DFT results

compound; system; measured; theory; calculated bandgap energy [eV]
cubic antiperovskite Sr3BiN; -; band gap 0.89 eV (powder, diffuse reflectance); hybrid DFT (HSE06); 0.9
orthorhombic iodine; on the r2SCAN+rVV10 structure; band gap 1.3 eV; r²SCANh; 1.6